Q: What does r2SCAN+rVV10 give for the (100) ordered Ta₁.₇₅Nb₀.₂₅W surface (Immm, no. 71)?
A: The work function is 4.93 eV.

Q: What does GGA-PBEsol give for a (100) film of Ru3CoAl4 (about 8 Å thick ({110} on the underlying cubic axes))?
A: The work function is 4.80 eV.

In experiments on FeSi2 (Cmce), the work function is 4.7 eV (film, ultraviolet photoelectron spectroscopy).
Task: estimate the optB86b-vdW result for the (110) α-iron disilicide surface (t_film = 7.6 Å).
Answer: work function 5.02 eV

Task: estimate the r²SCAN result for the (110) Si₂TaZr₃ surface (Fmm2, no. 42).
Answer: work function 3.43 eV

Task: estimate the HSE result for the (11-20) Co₅FePd₂ surface (P3m1, no. 156) (t_film = 5.1 Å) (remark: doubtful: the cells may be in different spin or electronic states, so their differences needn't come from the stated change).
Answer: work function 4.44 eV

Task: estimate the r²SCAN result for the (100) surface of LaCoAl4 (Pmma) (ending in half a plane of Al over Al and LaCoAl).
Answer: work function 4.19 eV

Q: What does BEEF-vdW give for the (001) BNZr₂ surface (Cmcm, no. 63) (t_film = 4.8 Å)?
A: The work function is 3.56 eV.

Task: estimate the r²SCAN result for the (111) antiperovskite AlCCe₃ surface (C-terminated, with Ce₃Al beneath).
Answer: work function 3.42 eV

Q: What does GGA-PBEsol give for the (100) BaIn₅Ir₂ surface (Immm, no. 71) (t_film = 6.5 Å)?
A: The work function is 3.83 eV.

Task: estimate the r²SCAN result for the (100) Co₂FeGa surface (Fm-3m, no. 225) (terminated by a half layer of FeGa, with 2 Co beneath).
Answer: work function 4.21 eV

Task: estimate the r²SCAN result for the (112) IrNi₃Sc₄ surface (Pmmm, no. 47) (nonmagnetic calculation).
Answer: work function 3.75 eV

Q: What does GGA-PBEsol give for the (110) surface of RhPd4Ni4 (I4/mmm) (16.8 Å film)?
A: The work function is 5.06 eV.